{"compound": "HgCd2Se3", "space_group": "Cc", "method": "r2SCAN", "r2SCAN band gap without spin-orbit coupling [eV]": 0.48}
{"compound": "Al2GeS4", "space_group": "C2/m", "method": "r2SCAN", "r2SCAN band gap without spin-orbit coupling [eV]": 0.59}
{"compound": "K2CaZnAs2", "space_group": "Ibam", "method": "r2SCAN", "r2SCAN band gap without spin-orbit coupling [eV]": 1.41}
{"compound": "Li3Sc3HfS8", "space_group": "R-3m", "method": "r2SCAN", "r2SCAN band gap without spin-orbit coupling [eV]": 1.72}
{"compound": "NaSn(C2O4)F·H2O", "space_group": "P-1", "method": "r2SCAN", "r2SCAN band gap without spin-orbit coupling [eV]": 3.02}
{"compound": "VOF3", "space_group": "Pm", "method": "r2SCAN", "r2SCAN band gap without spin-orbit coupling [eV]": 3.24}
{"compound": "Rb2PbUO6", "space_group": "Fm-3m", "method": "r2SCAN", "r2SCAN band gap without spin-orbit coupling [eV]": 2.06}
{"compound": "WMoS4", "space_group": "P-3m1", "method": "r2SCAN", "r2SCAN band gap without spin-orbit coupling [eV]": 0.98, "measured": "WMoS4 (alloy, P63/mmc): band gap = 1.4 eV (photoluminescence at ambient conditions)"}
{"compound": "NaLuRuH6", "space_group": "F-43m", "method": "r2SCAN", "r2SCAN band gap without spin-orbit coupling [eV]": 3.01}
{"compound": "AcAgF4", "space_group": "P4/mmm", "method": "r2SCAN", "r2SCAN band gap without spin-orbit coupling [eV]": 3.09}
{"compound": "CsNaPH", "space_group": "P3m1", "method": "r2SCAN", "r2SCAN band gap without spin-orbit coupling [eV]": 1.59}
{"compound": "PbCePa2O8", "space_group": "I-4m2", "method": "r2SCAN", "r2SCAN band gap without spin-orbit coupling [eV]": 0.43}
{"compound": "PbHfGeO5", "space_group": "C2/c", "method": "r2SCAN", "r2SCAN band gap without spin-orbit coupling [eV]": 3.55}
{"compound": "RbK2Au3P2", "space_group": "R-3m", "method": "r2SCAN", "r2SCAN band gap without spin-orbit coupling [eV]": 1.35}
{"compound": "RbNaAsS3", "space_group": "C2/m", "method": "r2SCAN", "r2SCAN band gap without spin-orbit coupling [eV]": 1.90}
{"compound": "CsLi2SeBr", "space_group": "I4mm", "method": "r2SCAN", "r2SCAN band gap without spin-orbit coupling [eV]": 3.84}